Computed values

Task: estimate the r²SCAN result for rock-salt tin(II) sulfide [Fm-3m].
Answer: bulk modulus of elasticity 58 GPa
In the lab, SnS (Pnma) shows a bulk modulus of 36.6 GPa (synchrotron powder XRD under pressure).